First-principles data

| Compound | Symmetry | System | Method | Result | experiment |
|---|---|---|---|---|---|
| tetragonal KNa$_{2}$PO$_{4}$ | I$\bar{4}$2m, No. 121 | - | r2SCAN | atomic volume 13.8 A^3/atom | - |
| triclinic Ba$_{2}$In$_{4}$Ga$_{2}$S$_{11}$ | P1, No. 1 | - | r²SCAN+rVV10 | magnetic moment per atom 0.00 μ_B/atom | - |
| triclinic Na$_{2}$(NO$_{2}$)(NO$_{3}$) | P1, No. 1 | - | PBEsol | enthalpy of formation -0.97 eV atom⁻¹ | - |
| cubic LiBH$_{3}$ | Pa$\bar{3}$, No. 205 | - | r2SCAN | atomic volume 7.2 A^3/atom | - |
| rhombohedral Ga$_{2}$PAs | R$\bar{3}$m, No. 166 | - | r2SCAN | atomic volume 17.8 A^3/atom | - |
| B2 MoW | Pm$\bar{3}$m, No. 221 | - | PET-OMAD-S (machine-learned potential) | B$_{0}$ 279 GPa | - |
| SiF2Cl2 | - | - | PBE-D3 | E$_{latt}$ 37.2 kJ/mol; molar volume V/n 68.3 cm³/mol; density 2.00 g cm⁻³ | - |
| A15 V$_{3}$Ge | - | - | r2SCAN | shear modulus G 66 GPa | - |
| monoclinic LiOH·H$_{2}$O | C2/m, No. 12 | - | r²SCAN+D4 | density 1.57 g cm⁻³; energy relative to competing phases -20 meV atom⁻¹ | density 1.51 g/cm³ (293 K) |
| δ′-NbN | P63/mmc | +1% biaxial strain in the (0001) plane | r2SCAN | electronic density of states near the Fermi level (within about 0.2 eV) 0.183 states/eV per atom; mean Fermi velocity ⟨v$_{F}$⟩ 4.645 10⁵ m/s; isotropically averaged Drude plasma energy 3.191 eV; Drude ħω_p (ab-plane component) 2.993 eV; unscreened plasma frequency along c 3.555 eV; orientation-averaged ρλ product 23.87 10⁻¹⁶ Ω m² | NbN (Fm-3m): plasma energy 10.6 eV (film, ellipsometry), plasma energy 8.89 eV (film, Drude-Lorentz fit to a published dielectric function) |
| orthorhombic CsFeO$_{2}$ | Ima2, No. 46 | double counting: following, kelvin: 600 | PBEsol+DMFT at 600 K | magnetic-ion PDOS normalized to the total DOS at the poorer DMFT gap edge (0 when the gap is absent or determined by a wide band) 43 % | - |
| SrCa2TeO6 | P21/c | no spin | r2SCAN | B$_{0}$ 108 GPa | - |
| trigonal HfZrO$_{2}$ | P31m, No. 157 | - | r2SCAN | enthalpy of formation -2.85 eV atom⁻¹ | - |
| Zn4Te3Se | P-43m | - | PET-OMAD-S (machine-learned potential) | B$_{0}$ 52 GPa | - |
| GeCl4 | P-43m | - | HSE06 | calculated min. direct gap 5.00 eV | - |
| rhombohedral Ti$_{5}$C$_{3}$O$_{2}$ | R$\bar{3}$m, No. 166 | - | r²SCAN+rVV10 | density 5.11 g cm⁻³; energy relative to competing phases 10 meV atom⁻¹; cohesive energy per atom 7.16 eV atom⁻¹; N(E$_{F}$) 0.34 per eV per atom | - |